DFT results

Within r2SCAN+rVV10, Ca3N (P63/mcm) is found to have a mass density of 1.91 g/cm3, a signed distance to the hull of all other phases (positive above) of 28 meV per atom, an atomisation energy per atom of 3.53 eV atom⁻¹ and a D(EF) of 0.46 per eV per atom.

Within PBE+D3(BJ), a sheet of SnS2 (two layers, parallel, S over a deeper S) is found to have a bilayer E_bind per unit area of 0.308 J m⁻².

U2CuGa3 (Pmm2) was studied in r2SCAN, where its mass density equals 11.22 g/cm3, its signed distance to the hull of all other phases (positive above) equals 72 meV per atom, its atomisation energy per atom equals 4.13 eV atom⁻¹ and its D(EF) equals 0.77 per eV per atom.

Within PBE, EuPtAu (Pnma) is found to have a mass density of 13.56 g/cm3, a signed distance to the hull of all other phases (positive above) of 108 meV per atom, an atomisation energy per atom of 4.28 eV atom⁻¹ and a D(EF) of 1.59 per eV per atom.

NaAg(IO3)2 (R3) was studied in r2SCANh, where its total magnetic moment per atom equals 0.00 Bohr magnetons per atom.

Within HSE06, B2NP (P3m1) (at 3 GPa) is found to have a computed smallest direct gap of 1.956 eV.

Within r2SCAN, BaTiO2F2 (Cc) is found to have a mean atomic volume of 14.3 Å3/atom.

3C-GaP (under 4 GPa) was studied in GW (G0W0@PBE), where its computed band gap equals 2.10 eV. In experiments on GaP (F-43m) at ambient pressure, the band gap is 2.26 eV (300 K).

Ba2AcTaO6 (C2/m) was studied in G0W0@r2SCAN, where its computed difference between the direct and fundamental G0W0 band gaps without excitonic effects equals 0.26 eV.

Within HSE06@PBE, zinc-blende ZnS (F-43m) (+2% biaxial strain in the (001) plane) is found to have a computed smallest direct gap of 3.211 eV. As measured, ZnS (sphalerite, F-43m) has a band gap of 3.8 eV (p-type).

Within Boltzmann equation in r2SCAN, trirutile ZnTa2O6 is found to have a wave-like tunneling fraction of the lattice thermal conductivity at 300 K from the Boltzmann transport equation with r2SCAN of 16 %, a r2SCAN direction-averaged lattice thermal conductivity κL at 300 K of 4.3 W/m·K, a κL anisotropy (max/min) at 300 K from the r²SCAN phonon BTE of 1.16, a lowest directional κL at 300 K (r2SCAN, phonon BTE) of 3.89 W/m·K and a mean relative spectral width of the phonon modes at 300 K from Boltzmann transport theory at the r²SCAN level of 4.2 %.

Within r2SCAN, Ba4Pd3P5 (R3) is found to have a spin polarization of the current (negative for minority spin) of 0.0 %, a minimum plasma frequency over all directions of 1.26 eV, a free-carrier plasma frequency along the direction where it is highest of 1.62 eV, a ρλ of 40.7 10⁻¹⁶ Ω m², a ρλ figure of merit along the optimum axis of 37.4 10⁻¹⁶ Ω m² and a highest ρλ among the transport axes of 49.3 10⁻¹⁶ Ω m².

BaCdThO4 (Cmc2_1) was studied in HSE06, where its computed Eg^dir equals 4.23 eV.

ScIr2Al (Fm-3m) was studied in the RPA on formation and cohesion (on PBEsol's orbitals), where its RPA energy of formation ΔEf equals -1.04 eV atom⁻¹.

C15b Laves phase MgCu4Sn was studied in PBE, where its incompressibility equals 101 GPa.

IrNi (P-3m1) was studied in PET-OMat-S (machine-learned potential), where its lowest ω_opt(Γ) (< 0 if imaginary) equals 99.18 cm-1.